Calculated properties

Ca2TiGeO6 (P21/c, #14)
functional: hybrid DFT (HSE06)
theoretical least direct gap: 4.02 eV

Be2SiS4 (I-4, #82)
functional: hybrid DFT (HSE06)
theoretical least direct gap: 3.54 eV

SrGe2O (P63mc)
functional: hybrid DFT (HSE06)
theoretical least direct gap: 1.29 eV

CaCN2 (R-3m, #166)
functional: hybrid DFT (HSE06)
theoretical least direct gap: 5.59 eV
density: 2.28 g/cm³
energy above competing phases: -430 meV/atom
experiment: density = 2.29 g/cm³ (given as specific gravity)

CH2N2 (P21, #4)
functional: hybrid DFT (HSE06)
theoretical least direct gap: 3.85 eV

SrCaGe (Pnma, #62)
functional: hybrid DFT (HSE06)
theoretical least direct gap: 0.86 eV

alpha-BiI (C2/m, #12)
functional: hybrid DFT (HSE06)
theoretical least direct gap: 1.16 eV
experiment: band gap = 0.17 eV (roughly, a direct gap, at 80 K, by angle-resolved photoemission, on a single crystal)

TlNbWO6 (R3m, #160)
functional: hybrid DFT (HSE06)
theoretical least direct gap: 2.10 eV

LiFeSe2 (R3m, #160)
functional: hybrid DFT (HSE06)
theoretical least direct gap: 1.68 eV

GePoO4 (I41/amd, #141)
functional: hybrid DFT (HSE06)
theoretical least direct gap: 4.74 eV

Sr2NbO3N (I4mm)
functional: r2SCANh
theoretical least direct gap: 2.32 eV
density: 5.31 g/cm³
energy above competing phases: 53 meV/atom

KCaH3 (Pnma)
functional: hybrid DFT (HSE06)
theoretical least direct gap: 4.54 eV